First-principles data

Compound & Space group & Case & experiment & Method & Result \\
\hline
AlB2-type scandium diboride & P6/mmm & at a pressure of 6 GPa & ScB2 (P6/mmm) at ambient pressure: resistivity = 55 μΩ cm (293 K, approximate, read from a figure), resistivity = 55 μΩ cm & r2SCAN meta-GGA & lowest optical phonon at the zone centre (negative if imaginary) 436.0 cm⁻¹; resistivity from phonons at 300 K (in the basal plane) 7.631 μΩ cm; resistivity from phonons at 300 K (along c) 8.597 μΩ cm; electron-phonon coupling constant λ 0.309; electrons' mean free path at 300 K 14.62 nm \\
CsAgO2 & Cmcm & - & - & r2SCAN meta-GGA & magnetic moment 0.00 μB/atom \\
cubic boron monophosphide & - & - & BP (F-43m): smallest direct gap = 4.25 eV (film, photo- and electroreflectance) & HSE06 hybrid DFT & calculated smallest direct gap 4.358 eV \\
CHfNTi & P3m1 & - & CHfNTi (alloy, Fm-3m): Poisson's ratio = 0.21 (sound velocity) & DFT (PBEsol) & resistivity times mean free path, ρλ (mean over directions) 12.39 10⁻¹⁶ Ω m²; resistivity times mean free path, ρλ (in the basal plane) 19.08 10⁻¹⁶ Ω m²; resistivity times mean free path, ρλ (along c) 7.280 10⁻¹⁶ Ω m²; Poisson's ratio (Hill average) 0.251; longitudinal speed of sound in a polycrystal 6.904 km/s; transverse speed of sound in a polycrystal 3.979 km/s \\
Cd2CuGaTe4 & I-42m & - & - & HSE06 hybrid DFT & calculated least direct gap 1.34 eV \\
AgI4Na2 & P-1 & - & - & r2SCAN meta-GGA & volume 34.9 Å³/atom \\
Se2SmTl & R-3m & temperature: 300, carriers: holes, doping: 19 & - & AMSET in r²SCAN with spin-orbit coupling & Seebeck coefficient with 10¹⁹ holes per cm³ at 300 K by AMSET 150 μV/K \\
O2SbY2 & I4/mmm & - & - & r²SCAN+rVV10 & calculated band gap 0.00 eV \\
B2Ta3 & P4/mbm & - & - & PBEsol, at 300 K with vibrations & volume at 300 K with vibrations by PBEsol 12.47 Å³ per atom \\
InGaO3 & Ibca & - & - & r2SCAN meta-GGA & density 6.73 g/cm³; energy above competing phases 66 meV/atom; cohesive energy 4.66 eV/atom \\
H4Na2Zn & Pmn21 & - & - & r2SCAN meta-GGA & volume 14.3 Å³/atom \\
Li2Ni7Si3 & I4/mmm & - & - & r2SCAN meta-GGA & formation energy -0.45 eV/atom \\